{"formula": "ZnSn₂PbS₄", "sg": "P2/m, no. 10", "xc": "PET-OMAD-S (machine-learned potential)", "lowest optical phonon at the zone centre (negative if imaginary) [cm⁻¹]": -89.59}
{"formula": "alpha-PtO₂", "sg": "P6₃mc, no. 186", "xc": "hybrid DFT (HSE06)", "computed least direct gap [eV]": 3.64, "computed band gap with spin-orbit coupling [eV]": 3.08, "computed least direct gap with spin-orbit coupling [eV]": 3.52, "experiment": "PtO2 (P-3m1): band gap = 1.8 eV (nanostructure, quoted from Jin et al.)"}
{"formula": "AlPSe₃S", "sg": "P1, no. 1", "xc": "r2SCAN+rVV10", "nearest neighbours (P–S) [Å]": 2.06, "nearest neighbours (P–Se) [Å]": 2.21, "nearest neighbours (Al–S) [Å]": 2.28}
{"formula": "C11H15ClN4O2", "sg": "P-1", "xc": "r2SCAN+rVV10", "energy above hull [meV/atom]": 313, "cohesive energy [eV/atom]": 4.55, "density [g/cm³]": 1.56}
{"formula": "Nb6RhPd", "sg": "Pm-3", "case": "(312) surface", "xc": "DFT (r2SCAN)", "surface energy [J/m2]": 2.57}
{"formula": "ordered Zr₁.₅Ti₀.₅Bi (011)", "sg": "Immm, no. 71", "case": "Bi-terminated, with Ti beneath and, on the other side, Zr-terminated, with Zr and Zr beneath", "xc": "DFT (r2SCAN)", "mean surface energy [J/m²]": 1.47, "mean tensile surface stress averaged over directions [N/m]": 1.7}
{"formula": "Mg2RhBi5", "sg": "Cmcm", "xc": "r2SCAN+rVV10", "colour CIELAB (L*)": 82, "colour CIELAB (a*)": 2, "colour CIELAB (b*)": 0.00, "colour CIELAB (C*)": 2}
{"formula": "HfBiCl₇", "sg": "Pmc2₁, no. 26", "xc": "rev-vdW-DF2", "computed band gap [eV]": 1.96}
{"formula": "Li2Tl", "sg": "Cmcm", "case": "neutral Tl vacancy, Tl-rich", "xc": "DFT (r2SCAN)", "formation energy [eV]": 1.25}
{"formula": "SnInSr₂O₆", "sg": "P2₁/c, no. 14", "xc": "DFT (r2SCAN)", "volume [Å³/atom]": 13.8}
{"formula": "NaBr·2H₂O", "sg": "P2₁/c, no. 14", "case": "electron self-trapping", "xc": "r2SCAN+rVV10", "remark": "no self-trapped carrier was found", "trapping energy [eV]": 0.00}
{"formula": "Au₃Nb₂Ta", "sg": "P4/mmm, no. 123", "xc": "MACE-MPA-0 (machine-learned potential)", "bulk modulus [GPa]": 206}